r2SCAN+rVV10 predicts that Sr3Bi4O9 (P1) has a magnetic moment per atom of 0.00 μB per atom.

r2SCAN+rVV10 predicts that C6H16Br2GeP2 (C2/c) has an electric field gradient Vzz at Br of 20.4 ×10²¹ V/m², a Br quadrupolar asymmetry parameter ηQ of 0.05, a magnitude of the Br quadrupole coupling constant of 153 MHz and a Br NQR frequency ν_NQR (highest line) of 76.3 MHz.

r2SCAN gives ScPdGa (P-62m) a shortest Pd–Ga bond length of 2.61 angstrom and a shortest Sc–Pd bond length of 2.80 angstrom.

r2SCAN gives C15 ZrNi2 (remark: has imaginary modes) a largest imaginary phonon frequency of -46 1/cm and a max. phonon frequency of 333 1/cm.

r2SCAN+rVV10 predicts that Pt2Ge(10-10) covered by CoAl(110) has a work of separation of 3.57 J/m², a closest atomic contact across the interface of 2.36 angstrom and a work function of CoAl minus that of Pt2Ge of -0.108 eV.

Experimentally, ZnFe2O4 (Fd-3m) has a bulk modulus of 182.4 GPa (from ultrasonic elastic constants of Li et al.). revPBE+D3 predicts that spinel ZnFe2O4 (Fd-3m) has a bulk modulus B0 of 157 GPa.

r2SCAN+U gives SrCoO3 (Pna2_1) an average second-order on-site IFC of Sr atoms of 90 N/m, an average second-order on-site IFC of Co atoms of 551 N/m and an average second-order on-site IFC of O atoms of 199 N/m.

r2SCAN+rVV10 gives Si(100) covered by TaRuSb(100), coincidence cell 2 a work of separation of 2.67 J/m², a closest atomic contact across the interface of 2.39 angstrom and a potential step due to the interface dipole of -0.860 eV.

r2SCAN predicts that Sc4Rh2PdZn (R-3m) has an average volume per atom of 17.3 A^3/atom.

r2SCAN+rVV10 with dielectric-dependent hybrid r2SCAN band edges predicts that InGaAs2(001) [zincblende (100)] deposited on InP(100), coincidence cell 2 (remark: not checked against measurements) has a valence band discontinuity ΔEv (positive if higher in InGaAs2) of 0.50 eV and a conduction band discontinuity ΔEc (positive if higher in InGaAs2) of -0.45 eV.

r2SCAN predicts that KYMo2O8 (Pbcn) has a 44 component of the elastic stiffness tensor in Voigt notation of 17.4 GPa, a 55 component of the elastic stiffness tensor in Voigt notation of 26.1 GPa and a 66 component of the elastic stiffness tensor in Voigt notation of 12.0 GPa.

TASK predicts that CsYHgSe3 (Cmcm) (uniaxially strained by +1.5% along [010]) has an effective mass of electrons of 0.39 mₑ.

r2SCAN gives Cd2SrO3 (P-3m1) a bulk modulus B0 of 126 GPa.

r2SCAN+rVV10 predicts that GeV2Se5 (P-1) has a ρ of 5.39 g/cm³, a ΔE vs. competing phases of 43 meV per atom, a cohesive energy per atom of 4.13 eV atom⁻¹ and a DOS at EF of 0.17 per eV per atom.

GW (G₀W₀@r2SCAN) predicts that a sheet of Ca2In2S5 (two layers, turned 180°, S over S) has a computed lowest direct bandgap of 2.424 eV.

r2SCAN+rVV10 shifted to the HSE06 gap gives C9H7Cl2NO (P-1) a static index of refraction (electronic only) of 1.91, a high-frequency dielectric constant of 3.66, a refractive index at 589 nm of 2.02, a zero-frequency electronic birefringence Δn(0) of 0.514, a birefringence Δn at 589 nm of 0.616 and an Abbe number Vd of 8.5.